First-principles data

Task: estimate the r2SCAN meta-GGA result for Ga3ZnMn4 (P4/mmm, tetragonal).
Answer: heat of formation -0.2 eV per atom

Task: estimate the PET-OMat-S (machine-learned potential) result for Co3Mo (Pm-3m, cubic).
Answer: heat of formation 0.0 eV per atom
As measured, Co3Mo (P63/mmc) has a formation enthalpy of -21.2 kJ/mol (298 K, solid-electrolyte emf data).

Q: What does DFT-LDA give for TiHfGe (I4/mmm, tetragonal) (remark: doubtful: it includes the strain energy of another functional's geometry)?
A: The heat of formation is -0.7 eV per atom.

Q: What does DFT-LDA give for InAg5 (R32, rhombohedral)?
A: The heat of formation is -0.1 eV per atom.

Q: What does WC give for TlCu6Pt (P-6m2, hexagonal) (remark: doubtful: it includes the strain energy of another functional's geometry)?
A: The heat of formation is 0.1 eV per atom.

Task: estimate the MS0 result for Al3Ni2CoRu2 (R3m, rhombohedral) (remark: doubtful: it includes the strain energy of another functional's geometry).
Answer: heat of formation -0.5 eV per atom

Task: estimate the r2SCAN+U result for ScMn3Cs2F12 (R-3m, rhombohedral).
Answer: heat of formation -3.3 eV per atom

Task: estimate the rMS-RPBEl result for Zr6C2N (P-31m, trigonal).
Answer: heat of formation -0.8 eV per atom